DFT results

HSE predicts that RhPdCuGe in F-43m has a calculated band gap of 0.00 eV.
Experimentally, CuWO4 (phase not stated) has a band gap of 2.3 eV (approximate, n-type). vdW-DF-cx gives monoclinic wolframite-type copper(II) tungstate (remark: not the ground state; doubtful: the run may have ended in a false, metastable or unconverged electronic or spin state) a calculated band gap of 0.00 eV.
HSE gives the (11-20) surface of Sr2CuSi in R3m (10.4 Å film) a calculated band gap of 0.00 eV.
r2SCAN+rVV10 predicts that Bi2In2Te5 in P-3m1 has a calculated band gap of 0.00 eV.
HSE predicts that GeSi7O16 in P3_121 has a calculated band gap of 7.30 eV.
WC gives Ti3Nb3Pb2 in R32 a calculated band gap of 0.00 eV.
HSE predicts that Y8TcSi7O28 in P1 has a calculated band gap of 2.52 eV.
HSE predicts that CeO(SeO4) in C2/c has a calculated band gap of 3.77 eV.
r²SCAN predicts that langbeinite-type Cs2Ca2Be3F12 has a calculated band gap of 8.09 eV.
Measurements on YB4 (P4/mbm) find a band gap of 0 eV (tetragonal, a metal, no gap). r²SCAN predicts that yttrium tetraboride in P4/mbm has a calculated band gap of 0.00 eV.
HSE gives Ca2NiH6 in Fm-3m a calculated band gap of 1.21 eV.
HSE gives CsK2TlI4 in P2/m a calculated band gap of 4.22 eV.
GGA-PBEsol predicts that CsScSeTe in R3m has a calculated band gap of 0.69 eV.
HSE gives HoHP4O12 in P2_1/c (remark: 4f levels left out) a calculated band gap of 7.72 eV.
HSE predicts that RhVSe4 in P-1 has a calculated band gap of 0.00 eV.
GGA-PBEsol predicts that Pd8Al in I4/mmm (pressure: 3 GPa) has a calculated band gap of 0.00 eV.
HSE gives AgAu2InTe4 in I-42m a calculated band gap of 0.00 eV.
HSE predicts that ZrCuAl in P6_3/mmc has a calculated band gap of 0.00 eV.
Measurements on unstrained InAs (F-43m) find a band gap of 0.36 eV. GGA-PBEsol predicts that rock-salt InAs in Fm-3m (+1% biaxial strain in the (001) plane) has a calculated band gap of 0.00 eV.
GGA-PBEsol predicts that the Pd4Au3In2 (1 0 0) surface in C2/m (8.3-Å-thick slab) has a calculated band gap of 0.00 eV.
r²SCAN predicts that ScHfSb2 in R-3m has a calculated band gap of 0.00 eV.
As measured, Cu2ZnGeS2Se2 (alloy, I-4) has a band gap of 1.69 eV (film, external quantum efficiency edge). HSE gives the Cu2ZnGeS2Se2 (1 1 0) surface in Pmn2_1 (10.0-Å-thick slab) a calculated band gap of 2.11 eV.
HSE predicts that La3Cu2CoO9 in P-3m1 has a calculated band gap of 0.00 eV.
HSE predicts that Hg2STe in P-4m2 ((001) biaxial strain, ε = +3%) has a calculated band gap of 0.00 eV.
HSE gives TlNbF6 in R-3 a calculated band gap of 5.26 eV.
HSE gives C8H16Mn3N6O16 in P-1 a calculated band gap of 3.70 eV.
Measurements on U3F12·H2O (Cm) find a band gap of 3.8 eV. HSE gives U3F12·H2O in Cm a calculated band gap of 3.23 eV.
HSE predicts that RaHf(AsO4)2 in C2/m has a calculated band gap of 6.03 eV.
HSE gives BiAuTe2 in R-3m a calculated band gap of 0.00 eV.
r²SCAN predicts that CuF2 in Pbca has a calculated band gap of 1.68 eV.
vdW-DF-cx predicts that ScHfNO2 in Imma (pressure: 2.5 GPa) has a calculated band gap of 0.56 eV.
PBE+D3 predicts that monoclinic copper(II) oxide has a calculated band gap of 0.00 eV.